Computed values

compound	symmetry	system	experimental value	theory	result
LaMnAl11O19	P63mc	-	-	r2SCAN+U	main component Vzz of the EFG tensor at La -11.1 ×10²¹ V/m²; lanthanum electric field gradient (EFG) asymmetry parameter 0.00; La NQCC (absolute value) 55.1 MHz; highest zero-field quadrupole resonance frequency of the La nuclei 11.8 MHz; main component Vzz of the EFG tensor at Mn 0.154 ×10²¹ V/m²; manganese electric field gradient (EFG) asymmetry parameter 0.06
orthorhombic Ca3VN3(010)/trigonal HfS2(0001) junction	-	-	-	r2SCAN+rVV10	work of separation (WoS) 0.96 J m-2; minimum interfacial distance 2.99 Å; interface dipole -3.21 eV
Hf2Ti3N4	P-3m1	-	-	DFT (r2SCAN)	Hf 5d electron count per atom (filled states) 2.4; band center ε_5d − EF of occupied Hf states -4.78 eV; Ti 3d electron count per atom (filled states) 2.6; band center ε_3d − EF of occupied Ti states -2.45 eV; N 2p electron count per atom (filled states) 4.2; band center ε_2p − EF of occupied N states -5.55 eV
Hf4MnBi2	#140	-	-	DFT (r2SCAN)	⟨V_Bader⟩(Hf) 17.4 Å3; ⟨V_Bader⟩(Mn) 18.4 Å3; ⟨V_Bader⟩(Bi) 36.5 Å3
rock-salt PrN	#225	-	-	DFT (r2SCAN)	bulk/shear modulus ratio 1.46; longitudinal sound velocity 6.13 km s⁻¹; S-wave velocity VS 3.67 km s⁻¹; average acoustic velocity 4.06 km s⁻¹; Debye temperature TD 463 K; κ_min 1.1 W/m-K
NbOCl2Br	#5	selenium substitutional on bromine, 1 of 6 replaced	-	DD-r2SCANH	calculated energy separation between the highest filled and lowest empty states 2.512 eV; net μ_spin per cell 1 μB; maximum site-projected spin moment 0.644 μB
K2NaNiF6	#139	-	-	r2SCAN+U and HSE06	frequency of the highest polar LO mode 685 cm⁻¹
V2CrGa2	C2/m	-	-	DFT (r2SCAN)	electronic density of states at the Fermi level N(EF) 0.42 per eV per atom
ordered ZnSnSb1.5P0.5	#5	p-type conduction	-	HSE06 with spin–orbit coupling	maximum PF/τ at room temperature with a Seebeck coefficient of at least 100 μV/K in magnitude 3.1 ×10¹⁰ W/(m K² s); maximum PF/τ at 600 K with a Seebeck coefficient of at least 100 μV/K in magnitude 15 ×10¹⁰ W/(m K² s); maximum PF/τ at 900 K with a Seebeck coefficient of at least 100 μV/K in magnitude 35 ×10¹⁰ W/(m K² s)
NiSiF6	R-3	-	-	r2SCAN+U	ΔE_hull 0.0 meV atom⁻¹; density ρ 3.86 g/cm³
Cu3Au-type Ni3Sn	-	-	volume 13.03 Å³/atom (diffraction)	SevenNet-0 (machine-learned potential)	volume per atom 12.9 A^3/atom
ullmannite-type BiIrS	-	p-type conduction	-	HSE06 with spin–orbit coupling	Seebeck coefficient at room temperature and a carrier concentration of 1e+18 cm⁻³ 522 μV K⁻¹; Seebeck coefficient at room temperature and a carrier concentration of 1e+19 cm⁻³ 326 μV K⁻¹; Seebeck coefficient at room temperature and a carrier concentration of 1e+20 cm⁻³ 147 μV K⁻¹; Seebeck coefficient at room temperature and a carrier concentration of 1e+21 cm⁻³ 45 μV K⁻¹
CeFeSi	#129	+0.75% (001) biaxial strain	-	PET-OMat-S (machine-learned potential)	E_strained − E_unstrained 1.122 meV atom⁻¹; avg. in-plane stress (+ = tension) 1.338 GPa
TlTeS	#63	at p = 4.5 GPa	-	DFT (PBEsol)	min. optical phonon freq. at Γ (imag. as negative) 30.63 cm⁻¹
PrP5	#11	T/K = 300	-	DFT (r2SCAN)	heat-carrier mean free path (median) 57 nm; median heat-carrier speed 2.8 km s⁻¹; τ_median of heat-conducting phonons 18 ps
HfAu4Ga	#65	-	-	DFT (r2SCAN)	Ga NQCC (absolute value) 5.11 MHz; highest zero-field quadrupole resonance frequency of the Ga nuclei 2.70 MHz